Calculated properties

DFT-r2SCAN predicts that ZrWAlC [P-6m2] has a formation enthalpy of -0.40 eV atom⁻¹.

r2SCAN+rVV10 gives Ta4AsTe4 [P4/mcc] a formation enthalpy of -0.34 eV atom⁻¹.

DFT-PBEsol gives La2Se2S [P-3m1] (remark: doubtful: it relaxed to a cell whose proportions differ from the given one's by over 8%) a formation enthalpy of -1.96 eV atom⁻¹.

LAK predicts that Li5Zn2P3 [No. 44] has a formation enthalpy of -0.68 eV atom⁻¹.

DFT-PBE gives MnRhTe [No. 216] a formation enthalpy of -0.20 eV atom⁻¹.

Experimentally, ScNi (Pm-3m) has a formation enthalpy of -89.4 kJ/mol (powder, direct synthesis calorimetry). DFT-PBE gives ScNi [Pm-3m] a formation enthalpy of -0.51 eV atom⁻¹.

DFT-PBE predicts that Y5Mn2O12 [No. 12] has a formation enthalpy of -2.94 eV atom⁻¹.

DFT-r2SCAN gives MnFe2SnS6 [No. 164] a formation enthalpy of -0.62 eV atom⁻¹.

r2SCAN+rVV10 gives K2NaSb [Fm-3m] a formation enthalpy of -0.43 eV atom⁻¹.

Experimentally, NaNbO3 (Pbcm) has a formation enthalpy of -1315.9 kJ/mol (298 K). DFT-PBE predicts that sodium niobate (NaNbO3) [No. 62] has a formation enthalpy of -2.35 eV atom⁻¹.

r2SCAN+rVV10 predicts that CsLaTe2Cl [No. 164] has a formation enthalpy of -1.58 eV atom⁻¹.

DFT-PBE predicts that CuZn3O4 [No. 38] has a formation enthalpy of -1.15 eV atom⁻¹.

DFT-r2SCAN gives La3Ga [No. 221] a formation enthalpy of -0.31 eV atom⁻¹.

DFT-PBE gives Li2YGa [No. 225] a formation enthalpy of -0.29 eV atom⁻¹.

r2SCAN+U predicts that Cs2CoO3 [No. 12] has a formation enthalpy of -1.38 eV atom⁻¹.

r2SCAN+U predicts that Mn7V2O10 [No. 2] has a formation enthalpy of -2.08 eV atom⁻¹.

DFT-r2SCAN gives Li3P2O2N3 [Cmc21] a formation enthalpy of -1.61 eV atom⁻¹.

DFT-r2SCAN predicts that ZrVSi [No. 139] has a formation enthalpy of -0.80 eV atom⁻¹.

r2SCAN+rVV10 predicts that Pb(OH)3 [No. 146] has a formation enthalpy of -1.06 eV atom⁻¹.

r2SCAN+rVV10 gives HgInCl4 [No. 2] a formation enthalpy of -1.19 eV atom⁻¹.

DFT-PBEsol gives TaWMoAl [No. 216] a formation enthalpy of 0.08 eV atom⁻¹.

DFT-PBEsol predicts that PrPd2Hg4Tl3 [No. 38] has a formation enthalpy of -0.25 eV atom⁻¹.

DFT-r2SCAN predicts that K2O3(ClO4) [No. 31] has a formation enthalpy of -0.69 eV atom⁻¹.

DFT-PBE gives Li14Al2Si3 [No. 160] a formation enthalpy of -0.22 eV atom⁻¹.

r2SCAN+rVV10 predicts that RaZrO3 [Pm-3m] has a formation enthalpy of -3.60 eV atom⁻¹.

DFT-r2SCAN gives BaSi2As2Te2 [No. 66] a formation enthalpy of -0.57 eV atom⁻¹.

r2SCAN+rVV10 gives NaBa2O [No. 140] a formation enthalpy of -1.42 eV atom⁻¹.

DFT-r2SCAN gives molybdenum diphosphide (MoP2) [No. 191] a formation enthalpy of 0.59 eV atom⁻¹.

DFT-r2SCAN gives K2PtP2 [Cmcm] a formation enthalpy of -0.39 eV atom⁻¹.

When NaHSe (phase not stated) is measured, the formation enthalpy is -27.8 kcal/mol (298 K). DFT-r2SCAN gives NaHSe [P21/m] a formation enthalpy of -0.71 eV atom⁻¹.

DFT-PBEsol predicts that Pb2ZnSe2Te [I4/mmm] has a formation enthalpy of -0.37 eV atom⁻¹.

AM05 predicts that Zr5Al2C3 [No. 166] (remark: doubtful: it includes the strain energy of another functional's geometry) has a formation enthalpy of -0.78 eV atom⁻¹.